Calculated properties

We ran DFT-r2SCAN on Ba3Ga3Al2Si [P-6m2, No. 187] and found that its density is 4.48 g/cm³, its cohesive energy is 3.40 eV/atom and its states at Fermi level is 0.57 per eV per atom. When MgBe2Se3 [C2, No. 5] is calculated with DFT-r2SCAN, the magnetic moment is 0.0 μB per atom. When nickel diarsenide [Fm-3m, No. 225] (wavelength: 633, thickness: 10) is calculated with DFT-PBEsol, the chroma C* is 10, the share of sunlight that a flat surface absorbs is 33 %, the transmittance of daylight through a film 10 nm thick is 12 %, the width of the hyperbolic range of photon energy is 0.00 eV, the contrast of the reflectance between polarisations at 633 nm is 0 points and the mean absorption of a small sphere in water from 400 to 700 nm is 11.8 μm² per μm³. When CaNi2 [P6/mmm] is calculated with DFT-r2SCAN, the calculated band gap is 0.0 eV. As measured, CaNi2 (Fd-3m) has a band gap of 0 eV (a metal, no gap). When CsRbPdC2 [P3m1, No. 156] (start: r²SCAN) is calculated with GW (G₀W₀@r²SCAN), the calculated band gap is 2.8 eV. We ran DFT-PBEsol on LiBC3 [Cmmm, No. 65] and found that its density is 2.08 g/cm³ and its states at Fermi level is 0.04 per eV per atom. When ZnMnTe2 [R3m] is calculated with DFT-PBEsol (remark: not the ground state), the largest spin moment on one atom is 4.304 μB. When CuZn2GaS4 [I-4, No. 82] is calculated with DFT-r2SCAN, the density is 4.27 g/cm³ and the cohesive energy is 3.53 eV/atom. When hcp titanium (at 4.5 GPa) is calculated with optB88-vdW, the calculated band gap is 0.0 eV. When Ti (P63/mmc) at ambient pressure is measured, the band gap is 0 eV (a metal, no gap). When Tl2OsSbO6 [Imm2, No. 44] is calculated with DFT-r2SCAN, the density is 9.37 g/cm³, the cohesive energy is 4.37 eV/atom and the states at Fermi level is 0.028 per eV per atom. When In4PAs2Sb [Pm, No. 6] is calculated with DFT-PBE, the volume is 30 Å³ per atom. We ran HSE06@PBE on MgS2 [Pa-3, No. 205] and found that its calculated smallest direct gap is 3.732 eV. We ran DFT-r2SCAN on Si3O6N [Cmc21, No. 36] and found that its density is 2.10 g/cm³, its energy above competing phases is 9 meV/atom and its cohesive energy is 6.30 eV/atom. We ran HSEsol on K2PtAs2 [Cmcm] and found that its calculated least direct gap is 0.92 eV, its calculated band gap with spin-orbit coupling is 0.92 eV, its density is 5.12 g/cm³ and its energy above competing phases is -31 meV/atom. When Cs2ZrSe3 [Cmcm, No. 63] is calculated with DFT-r2SCAN, the calculated least direct gap is 1.75 eV. We ran DFT-PBEsol on CdZn3O4 [P-4m2, No. 115] and found that its formation energy is -1.4 eV per atom.